Fm-3m NbC(100) with an Im-3m Ta(110) overlayer by r²SCAN+rVV10 -> ideal work of separation 4.52 J/m2, closest atomic contact across the interface 2.17 Å, work function of Ta minus that of NbC 1.25 eV
Ca2CuF8 (space group C2/m), (1 1 0) surface, F-terminated, with F and Ca beneath, from the bulk band edges by HSE (remark: The electron affinity lies outside the usual range, so it may be wrong) -> surface EA 8.03 eV
Cs2AgGdBr6 (space group Fm-3m) by r²SCAN+rVV10 -> calculated lowest direct bandgap 2.92 eV
Y12MgCu6 (space group Im-3) by r²SCAN -> optical absorption per unit volume of a small spherical particle in water between 400 and 700 nm 24 μm²/μm³, optical absorption per unit volume of a small spherical particle in water between 700 and 1350 nm 6.0 μm²/μm³
Mn2Ru3Ga (space group Cmmm) by r²SCAN -> B_0 214 GPa
C8H15NO6 (space group P21) by HSE -> calculated VBM–CBM gap 6.37 eV
BeTe (space group F-43m) by HSE -> volume 22.4 Å³ per atom
SbSI (space group C2/m) by LDA -> formation energy per atom -0.55 eV atom⁻¹; vs experiment: SbSI (phase not stated): formation enthalpy = -25.4 kcal/mol (vapour pressure measurement)
Cu2GeTe2S (space group Imm2) by HSE -> calculated band gap with SOC 0.00 eV
Ta3Pd (space group Cmmm), at 12 GPa by HSE -> calculated VBM–CBM gap 0.00 eV
rutile FeF2 (space group P42/mnm) by BEEF-vdW -> spin magnetic moment of Fe 3.38 Bohr magnetons; vs experiment: ordered moment = 4.05 μB (rutile, powder, for Fe, neutron diffraction)
W3N5 (space group Cm) by r²SCAN -> volume 10.3 Å³ per atom